Crystal & Symmetry & Case & Theory & Remark & Result & measured \\
\hline
C18H14N2O & C2/c & - & r2SCAN+rVV10 & - & m_e* 14.00 m_e & - \\
hexagonal Ti2GaN & P63/mmc & - & r²SCAN & - & intrinsic resistivity at 300 K 22.0 μΩ-cm & - \\
monoclinic YMnInTe3 & P21/m & - & r2SCAN+rVV10 & - & energy separation to the next valence band of the same spin 0.24 eV & - \\
tetragonal ScPd14Te & P4/mmm & - & r²SCAN & - & optical dielectric constant (real part, 633 nm) -8.6; ε_2 at 633 nm 20 & - \\
La2CuO4 & Cmce & - & r2SCAN+U & - & average volume per atom 13.7 Å3/atom & volume 13.63 Å³/atom (diffraction) \\
HgCd2SeS2 & Cmc21 & In on Cd's site & r2SCAN+rVV10 with HSE06 band edges & - & (1+/0) level relative to the valence band maximum 1.38 eV; (1+/0) level's depth below the conduction band minimum 0.01 eV & - \\
Tl3SeF & P21/m & (100) surface, 15.2 Å film & DFT-LDA & - & calculated bandgap energy 0.63 eV & - \\
cubic ZrV3C4 & Pm-3m & fixed TaV3C4 cell & PET-OMAD-S (machine-learned potential) & without LO-TO splitting & highest Γ-point phonon frequency 838 cm-1 & - \\
orthorhombic Zr3Rh2Pd & Cmmm & - & r²SCAN & - & V_zz at the Rh nucleus 1.19 ×10²¹ V/m²; rhodium electric field gradient (EFG) asymmetry parameter 0.27; V_zz at the Pd nucleus 1.56 ×10²¹ V/m²; palladium electric field gradient (EFG) asymmetry parameter 0.64; absolute value of eQV_zz/h at the palladium nucleus 24.9 MHz; highest zero-field quadrupole resonance frequency of the Pd nuclei 7.00 MHz & - \\
rhombohedral ZnAlSbTe(11-20) surface & R3m & 6.5 Å slab & TM & - & CBM depth below vacuum 4.49 eV & - \\
Bi3InSe6 & R3m & - & r2SCAN+rVV10 & - & magnetization M 0.00 μB/atom & - \\
cubic zinc rhodium oxide & Fd-3m & missing oxygen atom (V_O) & r2SCAN with HSE06 band edges & - & emission FWHM at room temperature for hole capture in charge state -1 0.37 eV & - \\
monoclinic La3Pd3Ga & C2/m & - & r²SCAN & - & g(E_F) 0.78 per eV per atom & - \\
monoclinic Ag5Al3 & C2/m & - & r²SCAN & - & C11 126 GPa; C12 92.8 GPa; C13 92.7 GPa; C22 165 GPa; C23 63.3 GPa; C33 167 GPa & - \\
cubic silver hexafluoroantimonate & Ia-3 & antimony self-interstitial (Sb_i), growth conditions most conducive to defect formation & r2SCAN with HSE06 band edges & further charges may be stable & ΔE_f(q = +3) with the Fermi energy at the VBM -2.48 eV; ΔE_f(q = +1) with the Fermi energy at the VBM -0.85 eV & - \\
monoclinic Sr2PrSbO6 & P21/c & - & r²SCAN & 4f levels left out & distance to the convex hull 0.0 meV per atom; theoretical density 5.93 g/cm^3; ΔH_f (incl. SOC) -2.815 eV/atom & Sr2PrSbO6 (tetragonal): density 6.02 g/cm³ \\
orthorhombic Sr4Ag3Ge & Pmm2 & - & r²SCAN & - & K_0 32 GPa & - \\
monoclinic SrPdAu11 & C2/m & - & r²SCAN & - & average Bader volume of Sr 18.0 Å3; average Bader volume of Pd 15.9 Å3; average Bader volume of Au 19.6 Å3 & - \\
trigonal YMg3Al8 & P3m1 & - & r²SCAN & - & intensity reflection coefficient at 450 nm 75 %; intensity reflection coefficient at 550 nm 72 %; intensity reflection coefficient at 633 nm 75 %; intensity reflection coefficient at 650 nm 75 % & - \\
monoclinic zirconium dioxide & - & vacancy-lanthanum pair (V_O–La_Zr) & HSE & shallow levels aren't counted & highest thermodynamically stable charge state 2 e; most negative thermodynamically stable charge state -2 e & - \\
2H-TaS2 & P63/mmc & sheet, 2 layers & rev-vdW-DF2 & - & cleaving energy 0.38 J/m² & - \\
monoclinic YNbS4 & P2/c & - & optB88-vdW & doubtful: it includes the strain energy of another functional's geometry & heat of formation -1.57 eV/atom & - \\
orthorhombic EuP6N12H4 & Fmm2 & - & r²SCAN & - & Pugh's ductility index (B/G) 1.55; longitudinal wave speed c_L 7.44 km/s; shear-wave speed c_s 4.38 km/s; average elastic wave velocity v_m 4.86 km/s; Θ_D 657 K; amorphous limit of the lattice thermal conductivity 1.9 W/(m K) & - \\
rhombohedral Ca2S & R-3m & - & r2SCAN+rVV10 & - & light transmittance τ_v of a 10 nm layer 85 %; hyperbolic spectral bandwidth Δ(ħω) 0.51 eV; mean ε2 over 800–2500 nm (interband only, no Drude term) 11 & - \\